According to r2SCAN+U, trippkeite CuAs2O4 (remark: the magnetic order is undecided) has a max. atomic moment of 0.72 μ_B, a magnetization of 0.11 T and an energy of the lowest non-ferromagnetic order relative to the ferromagnetic state of 0.0 meV per magnetic atom. Experimentally, it has a net moment of 0.15 μB/atom (at 1.85 K, by SQUID magnetometry, on randomly oriented crystals). At the DFT-r2SCAN level, Ti8BiO7 (Cmmm) (remark: the magnetic order is undecided) shows a max. atomic moment of 0.33 μ_B, a magnetization of 0.00 T, an abs(P(E_F)) of 0.00 % and an energy of the lowest non-ferromagnetic order relative to the ferromagnetic state of -1 meV per magnetic atom. At the r2SCAN+U+rVV10 level, Al2Cu7O10 (P-1) (remark: the magnetic order is undecided) shows a max. atomic moment of 0.66 μ_B, a magnetization of 0.06 T and an energy of the lowest non-ferromagnetic order relative to the ferromagnetic state of -35 meV per magnetic atom. At the r2SCAN+rVV10 level, MoBi23SbAs7Te24 (Cm) (remark: the magnetic order is undecided) shows a max. atomic moment of 2.18 μ_B, a magnetization of 0.02 T and an energy of the lowest non-ferromagnetic order relative to the ferromagnetic state of 1 meV per magnetic atom. According to DFT-r2SCAN, YFe5O8 (F-43m) has a max. atomic moment of 3.69 μ_B, a magnetization of 0.97 T, an abs(P(E_F)) of 22 % and an energy of the lowest non-ferromagnetic order relative to the ferromagnetic state of -74 meV per magnetic atom. According to DFT-r2SCAN, TaVWCrAgAl (P4/nmm) (remark: the magnetic order is undecided) has a max. atomic moment of 1.57 μ_B, a magnetization of 0.00 T, an abs(P(E_F)) of 0.00 % and an energy of the lowest non-ferromagnetic order relative to the ferromagnetic state of -59 meV per magnetic atom. At the r2SCAN+U level, TiCoO3 (R3c) shows a max. atomic moment of 2.57 μ_B, a magnetization of 0.00 T and an energy of the lowest non-ferromagnetic order relative to the ferromagnetic state of -10 meV per magnetic atom. Experimentally, TiCoO3 (ilmenite, R-3) has an ordered moment of 3.08 μB (for Co, 1.5 K, neutron powder diffraction). According to PBE0, BaAg7Au8F32 (I422) has a max. atomic moment of 0.07 μ_B and a magnetization of 0.02 T. At the DFT-r2SCAN level, IrFe3 (P-6m2) shows a max. atomic moment of 3.08 μ_B, a magnetization of 0.00 T, an abs(P(E_F)) of 0.00 % and an energy of the lowest non-ferromagnetic order relative to the ferromagnetic state of -77 meV per magnetic atom. According to DFT-r2SCAN, Cr2GaTe4 (Fd-3m) has a max. atomic moment of 3.39 μ_B, a magnetization of 0.40 T, an abs(P(E_F)) of 67 % and an energy of the lowest non-ferromagnetic order relative to the ferromagnetic state of 56 meV per magnetic atom. According to DFT-r2SCAN, AlFe3NbSc (R3m) has a max. atomic moment of 2.36 μ_B, a magnetization of 0.00 T and an abs(P(E_F)) of 0.00 %. At the DFT-r2SCAN level, Ti2Co2Ir2BeZn (R-3m) shows a max. atomic moment of 0.80 μ_B, a magnetization of 0.00 T, an abs(P(E_F)) of 0.00 % and an energy of the lowest non-ferromagnetic order relative to the ferromagnetic state of -13 meV per magnetic atom.